First-principles data

ZnV2O6 (P-1, no. 2) | r²SCAN | dE_g/dP 5.6 meV/GPa | calculated change in band gap per unit volumetric strain -0.51 eV | calculated direct band gap deformation potential ∂Eg,dir/∂ln V 1.71 eV | hydrostatic bulk modulus 90.0 GPa [measured: ZnV2O6 (monoclinic ambient phase, C2/m): bulk modulus = 129 GPa (300 K, high-pressure synchrotron powder XRD)]
NiS6F2 (C2/m, no. 12) | r2SCAN+rVV10 | dE_g/dP -162 meV/GPa | calculated change in band gap per unit volumetric strain 3.14 eV | calculated direct band gap deformation potential ∂Eg,dir/∂ln V 2.91 eV | hydrostatic bulk modulus 19.4 GPa
BiAsO4 (Pmn2_1, no. 31) | r²SCAN | dE_g/dP 9.0 meV/GPa | calculated change in band gap per unit volumetric strain -0.45 eV | calculated direct band gap deformation potential ∂Eg,dir/∂ln V -0.97 eV | hydrostatic bulk modulus 50.5 GPa
Y5AgSe8 (F-43m) | r2SCAN+rVV10 | dE_g/dP -39.4 meV/GPa | calculated change in band gap per unit volumetric strain 2.27 eV | calculated direct band gap deformation potential ∂Eg,dir/∂ln V 2.27 eV | hydrostatic bulk modulus 57.7 GPa
CuMgGe2O6 (C2/c, no. 15) | r²SCAN | dE_g/dP -14.0 meV/GPa | calculated change in band gap per unit volumetric strain 1.57 eV | calculated direct band gap deformation potential ∂Eg,dir/∂ln V 1.57 eV | volume scaling exponent of the magnetic moment 0.02 | hydrostatic bulk modulus 113 GPa
GeS (P42/mnm) | r²SCAN | dE_g/dP -136 meV/GPa | calculated change in band gap per unit volumetric strain 4.00 eV | calculated direct band gap deformation potential ∂Eg,dir/∂ln V 4.00 eV | hydrostatic bulk modulus 29.5 GPa [measured: GeS (alpha-SnS type, Pnma): bulk modulus = 40.7 GPa]
SrTiH5 (Pnma, no. 62) | r²SCAN | dE_g/dP -31.8 meV/GPa | calculated change in band gap per unit volumetric strain 1.50 eV | calculated direct band gap deformation potential ∂Eg,dir/∂ln V 1.21 eV | volume scaling exponent of the magnetic moment 1.02 | hydrostatic bulk modulus 47.1 GPa
CaBi2O5 (Pbca, no. 61) | r²SCAN | dE_g/dP 29.6 meV/GPa | calculated change in band gap per unit volumetric strain -2.38 eV | calculated direct band gap deformation potential ∂Eg,dir/∂ln V -2.38 eV | hydrostatic bulk modulus 80.4 GPa